Calculated properties

| compound | space group | case | theory | Debye temperature Θ_D from the average sound velocity [K] | expt. |
|---|---|---|---|---|---|
| Ag1 Pd2 Zn1 | P4/mmm | Cmmm symmetry prior to relaxation | PET-MAD-S 1.6 (machine-learned potential) | 239.0 | - |
| Hf1 Nb1 Ta1 | P3m1 | - | PBEsol | 238.2 | Hf1 Nb1 Ta1 (alloy, Im-3m): Debye temperature = 189 K (calorimetric, relaxation calorimetry) |
| Hf4NbCrN6 | Amm2 | - | PBEsol | 508.8 | - |
| H6 Mo1 Ni1 | R-3m | - | r²SCAN | 569.5 | - |
| Hf5 Se12 Sn1 | F222 | - | PBEsol | 198.1 | - |
| LiHg2TlS4 | I-42m | - | PBEsol+D3(BJ) | 152.5 | - |
| Fe1 Mn1 P2 Ta8 | P422 | periodic 1/1 multilayer | MACE-MPA-0 (machine-learned potential) | 349.6 | - |
| Cd1 N2 Ti1 | I-42d | - | r²SCAN | 413.1 | - |
| Mg3 N4 Si1 Sr1 | Cm | - | PBEsol | 639.4 | - |
| Bi1 Li3 Mg2 O6 | C2/m | - | PBEsol | 518.8 | - |
| Cu2 Mg1 Sr1 | R-3m | - | PBEsol | 243.7 | - |
| B2 Ca1 O6 Sr2 | C2/m | - | PBEsol | 459.6 | - |
| Al1 Na1 Te2 | P-3m1 | - | LDA | 242.2 | - |
| As1 B4 Bi3 | I-42m | - | PBEsol | 372.3 | - |
| CaMgLa4Se6 | P2/m | - | PET-OMat-S (machine-learned potential) | 248.8 | - |
| Bi1 In6 Sb2 Se1 Te2 | C2/m | - | PET-MAD-S 1.6 (machine-learned potential) | 208.4 | - |